Calculated properties

CuInTeS (space group I212121), (011) surface, ending in Cu over S, from the bulk band edges / HSE06 / surface ionisation energy 5.38 eV
monoclinic Mn9Co4Ga11 (space group Cm) / r²SCAN / Mn 3d PDOS per atom integrated over occupied states 5.6 / centre of gravity of the occupied Mn 3d states with respect to the Fermi energy -3.18 eV / Co 3d PDOS per atom integrated over occupied states 8.0 / centre of gravity of the occupied Co 3d states with respect to the Fermi energy -1.93 eV / Ga 4s PDOS per atom integrated over occupied states 1.2 / centre of gravity of the occupied Ga 4s states with respect to the Fermi energy -7.27 eV
orthorhombic vanadium dioxide (space group Pnma) / HSE06 / largest unsigned sphere-projected magnetic moment among vanadium sites 0.79 μ_B
Ag2MnCr2S6 (space group C2/m) / HSE06 / calculated VBM–CBM gap 1.14 eV
rhombohedral Ba2Ti7O16 (space group R-3) / r²SCAN / elastic constant C15 28.6 GPa
VNiSi (space group Pnma), -1.2% uniaxial strain along [001] / r²SCAN / lattice constant a 5.976 Å / b 3.518 Å / c lattice constant 6.805 Å / mass density 6.394 g/cc / mean nearest-neighbour (NN) spacing 2.322 Å / shortest Si–neighbor distance in the first coordination shell 2.237 Å [experimental value: VNiSi (Pnma): a = 5.956 Å (powder, Guinier X-ray diffraction, on the paper's own axes)]
rhombohedral Ba2Ni2Ge (space group R-3m) / r2SCAN+rVV10 / CIELAB lightness L* 73 / CIE 1976 a* coordinate 0.00 / colour coordinate b* -1 / chroma C* 1
PbZn3S4 (space group P-43m) / HSE06 / atomic volume 23.4 A^3/atom
monoclinic Rb3La2YO6 (space group C2/m) / r2SCAN shifted to the HSE06 gap / direct optical absorption onset E_onset at 1 μm⁻¹ 4.97 eV / calculated excess of the optical onset over the energy gap 0.13 eV / direct optical absorption onset E_onset at 10 μm⁻¹ 5.54 eV / direct absorption coefficient at 589 nm 0.00 per μm / limiting efficiency of a 0.5-micrometre-thick solar cell based on the direct absorption spectrum 0.0 %
tetragonal Sc2AgCu2 (space group I4/mmm) / PET-MAD-S 1.6 (machine-learned potential) / formation energy -0.26 eV/atom
monoclinic Na4MgGe2Se6 (space group C2) / r²SCAN / specific heat cv at 298 K 0.420 J/g·K
calcite-type gallium borate (space group R-3c), temperature: 300, grain: 20 / Boltzmann equation in PET-MAD, on a structure that the potential relaxed and DFT didn't / mean phonon thermal conductivity κph at 300 K and 20 nm grain size from the Boltzmann transport equation with a machine-learned interatomic potential 6.47 W m-1 K-1